tetragonal Zr₃ThO₈ in P-42m by G0W0@r2SCAN => complexity factor of the holes by G0W0 2.1, hole mass by G0W0, in the lightest direction 1.63 mₑ, hole mass by G0W0, in the heaviest direction 2.43 mₑ, assured complexity factor of the holes by G0W0 2.1, assured density-of-states mass of the holes by G0W0 2.89 mₑ
cubic AlTi₃C in Pm-3m, +2.25% uniaxial strain along [110] by PBEsol (remark: without LO-TO splitting) => highest zone-center phonon 715 cm-1
corundum-type Ta₂Mg₄O₉, Ta-on-Mg antisite defect, site 4d at 1/3 2/3 0.31 by DD-RSH-CAM => transition level above valence band (0/-1) 6.27 eV, transition level below conduction band (0/-1) 1.59 eV, transition level above valence band (-1/-2) 6.98 eV, transition level below conduction band (-1/-2) 0.89 eV, transition level above valence band (-2/-3) 7.29 eV, transition level below conduction band (-2/-3) 0.58 eV
triclinic VNiNa₂S₄ in P-1 by HSE06 => sizes of the largest moments within atomic spheres (Ni) 0.98 μB, sizes of the largest moments within atomic spheres (V) 0.20 μB
hexagonal Ir₃Co₃Sc₂B₄ in P6/mmm, 1 + 1 superlattice by mBEEF => magnetic moment 0.13 μB/atom
orthorhombic CoSc₃C₄ in Immm by r2SCAN (remark: metallic, and in good metals electrons carry most of the heat) => bulk over shear modulus 1.39, longitudinal sound speed 8.88 km/s, transverse sound speed 5.38 km/s, mean sound speed 5.95 km/s, Debye temperature 795 K, minimum lattice thermal conductivity 2.2 W/(m K)
alpha-tantalum metal, -1.5% biaxial strain in the (111) plane by PET-OMAD-S (machine-learned potential) => volume 17.5 Å³/atom [measured: unstrained Ta (Im-3m): volume 18.01 Å³/atom (diffraction)]
rhombohedral manganese phosphorus triselenide in R-3 by HSE06 => formation energy -0.57 eV/atom
SiS in Cmc21, electrons by r2SCAN + spin-orbit coupling (remark: The undoped crystal's own electrons and holes change the coefficient by 10 μV/K or more up to 10¹⁹ per cm³ at 600 K and up to 10¹⁹ at 900 K, and the second set's often at heavier doping and lower temperature too. Those values hang on the gap, and on giving electrons and holes the same relaxation time. r2SCAN usually makes a gap too narrow. HSE06 gives these bands a gap of 0.83 eV) => Seebeck coefficient at 600 K (doping 1e+18 per cm³) -198 μV/K, Seebeck coefficient at 600 K (doping 1e+19 per cm³) -313 μV/K, Seebeck coefficient at 600 K (doping 1e+20 per cm³) -150 μV/K
NaLiCaCl4 in Imma by r2SCAN+rVV10 shifted to the HSE06 gap => refractive index at 589 nm (along a) 1.63, refractive index at 589 nm (along b) 1.64, refractive index at 589 nm (along c) 1.64
rhombohedral BaCa₂As₂O₈ in R-3 by r2SCAN => elastic constant (C15) -6.5 GPa
Pmmn Ag3Sn(001) on P-421m BaTe3(101) by r2SCAN+rVV10 with HSE06 band edges (remark: this method failed a lab check: a barrier's change between two metals on one substrate) => electron barrier 0.36 eV, hole barrier 1.02 eV